| formula | symmetry | case | measured | method | remark | result |
|---|---|---|---|---|---|---|
| monoclinic Ba$_2$Cu$_2$Cd$_2$S$_5$ | C2/m | calculated at 300 K | - | r2SCAN meta-GGA | - | phonon frequency below which 50% of the heat is carried 41 cm^-1; phonon frequency below which 90% of the heat is carried 93 cm^-1 |
| orthorhombic Ga$_2$CrPuO$_8$ | Cmmm | - | - | r²SCAN+U | - | E_above_hull 137 meV atom⁻¹; calculated density 7.22 g/cc |
| hexagonal lithium niobite | P6$_3$/mmc | uniaxial strain ∥ [11$\bar{2}$0]: -1.2% | unstrained LiNbO2 (P63/mmc): volume 9.66 Å³/atom (diffraction) | DFT (PBEsol) | - | volume 9.3 A^3/atom |
| chalcopyrite GaAlP$_2$ | - | self-trapped hole (STH) | - | r2SCAN meta-GGA | no self-trapped carrier was found | trapping energy E$_{trap}$ 0.00 eV |
| Sr2V3O9 | Cc | - | - | r²SCAN+U | - | net magnetic moment μ 0.00 μB per atom |
| rocksalt magnesium selenide | - | - | - | r2SCAN meta-GGA | - | mass-specific heat capacity at 300 K 0.469 kJ/(kg K) |
| orthorhombic Mg$_2$Al$_4$Si$_5$O$_{18}$ | Cccm | Al on the Si site, Wyck. 4a, frac. coords. 0 0 0.25 | - | HSE06 hybrid DFT | further charges may be stable | charge-state transition level (−/0) referenced to the VBM 1.14 eV; charge-state transition level (−/0) under the CBM 5.59 eV |
| SrZn2P2 | P-3m1 | at 3 GPa | - | DFT (PBEsol) | - | frequency of the lowest Γ-point optical mode (negative values denote imaginary frequencies) 87.52 cm^-1; lattice thermal conductivity (κ$_{xx}$ + κ$_{yy}$ + κ$_{zz}$)/3 at 300 K 11.22 W/m·K; lattice contribution to the thermal conductivity normal to the c axis at 300 K 13.20 W/m·K; lattice thermal conductivity κ$_L$ along c at 300 K 7.268 W/m·K; Tr(κ$_L$)/3 at 300 K with zero isotopic mass variance 12.03 W/m·K |
| orthorhombic Y$_3$Cu$_4$Ge$_4$ | Immm | - | - | r2SCAN meta-GGA | - | number of 4d electrons per yttrium atom in filled states 2.2; Y 4d-band center vs. E$_F$ (occupied states) -2.72 eV; number of 3d electrons per copper atom in filled states 9.7; Cu 3d-band center vs. E$_F$ (occupied states) -3.30 eV; number of 4s electrons per germanium atom in filled states 1.4; Ge 4s-band center vs. E$_F$ (occupied states) -8.99 eV |
| tetragonal La$_2$ScPd$_3$Sn$_4$ | P$\bar{4}$m2 | - | - | r2SCAN meta-GGA | metallic, and in good metals electrons carry most of the heat | Pugh ratio (K/G) 3.26; longitudinal wave velocity 4.00 km s⁻¹; v$_t$ 1.87 km s⁻¹; average elastic wave velocity v$_m$ 2.10 km s⁻¹; T$_{Debye}$ 218 K; amorphous limit of the lattice thermal conductivity 0.52 W/m·K |
| tetragonal ThRu$_2$Ge$_2$ | I4/mmm | (103) facet | - | r2SCAN meta-GGA | - | work function 4.09 eV |
| BaGdCl5 | C2/c | - | - | HSE06 hybrid DFT | - | computed electronic band gap 5.23 eV |
| La3InO6 | Cmc21 | N on O's site, site 4a at 0 0.47 0.73 | - | r²SCAN with HSE06 band edges | further charges may be stable | number of unpaired electrons in the +3 charge state 2; number of unpaired electrons in the +2 charge state 1; number of unpaired electrons in the +1 charge state 0.00; number of unpaired electrons in the 0 charge state 1; number of unpaired electrons in the -1 charge state 0.00 |
| P6$_3$/mmc WSe$_2$(0001)/P6$_3$/mmc MoSe$_2$(0001) | - | - | - | r²SCAN+rVV10 | - | work of separation 0.39 J/m^2; shortest film–substrate distance 3.75 Å; potential step due to the interface dipole -0.10 eV |
| monoclinic BaIn$_2$O$_4$ | P2$_1$/c | H in an interstitial position, defect formation energy minimized over growth conditions | - | r²SCAN with HSE06 band edges | - | E$_{form}$ at the VBM (q = +1) -1.70 eV; E$_{form}$ at the VBM (q = 0) 1.00 eV; E$_{form}$ at the VBM (q = -1) 4.41 eV |
| monoclinic Ba$_3$Zn$_6$Si$_4$TeO$_{20}$ | C2/m | - | - | r2SCAN meta-GGA | - | frequency of the strongest IR mode 1005 cm^-1; intensity of the strongest infrared line 2726 km/mol; total integrated IR intensity 20711 km/mol; highest LO frequency of the IR-active modes 1060 cm^-1 |
| orthorhombic yttrium orthoscandate | Ibca | - | - | r2SCAN meta-GGA | - | phonon contribution to the Helmholtz free energy (T = 50 K) 64 meV atom⁻¹; phonon contribution to the Helmholtz free energy (T = 100 K) 63 meV atom⁻¹; phonon contribution to the Helmholtz free energy (T = 200 K) 56 meV atom⁻¹; phonon contribution to the Helmholtz free energy (T = 298 K) 41 meV atom⁻¹; phonon contribution to the Helmholtz free energy (T = 600 K) -42 meV atom⁻¹; phonon contribution to the Helmholtz free energy (T = 1000 K) -207 meV atom⁻¹ |
| tetragonal MoPd$_5$Ag$_2$ | I4/mmm | - | - | r2SCAN meta-GGA | - | molybdenum electric field gradient (V$_{zz}$) -2.23 ×10²¹ V/m²; EFG asymmetry parameter η at the Mo site 0.11; magnitude of C$_Q$(Mo) 1.19 MHz; highest Mo NQR frequency 0.355 MHz; silver electric field gradient (V$_{zz}$) -1.16 ×10²¹ V/m²; EFG asymmetry parameter η at the Ag site 0.02 |
| LaIrIn2 | Pbcm | no spin | - | r2SCAN meta-GGA | - | ΔE$_f$ -0.70 eV atom⁻¹ |
| K3AuO2 | P42/mnm | - | - | r2SCAN meta-GGA | - | CBM effective mass 2.20 m0 |
| Mo4W5 | P-3m1 | - | - | TM | - | volume 15.7 A^3/atom |
| tetragonal Cs$_3$Hg$_2$Br$_5$Cl$_2$ | I4/mmm | - | - | r²SCAN+rVV10 shifted to the HSE06 gap | - | computed blueshift of the absorption onset from the bandgap 1.13 eV; direct optical absorption onset E$_{onset}$ at 10 μm⁻¹ 3.74 eV; direct contribution to the absorption coefficient at 589 nm 4.8 per μm; ideal PCE at 0.5 μm absorber thickness (direct transitions only) 6.7 % |
| tetragonal Sr$_2$Ti$_2$Sb$_2$OF$_2$ | I4/mmm | under biaxial strain of +0.75% in the (001) plane | - | r2SCAN meta-GGA | - | relative change in the (001) interplanar spacing -0.822 % |
| tetragonal sodium octafluoroprotactinate | I4/mmm | - | - | r2SCAN meta-GGA | - | hole effective mass m$_h$* in the (001) plane 3.0 m0; c-axis hole effective mass 9.3 m0 |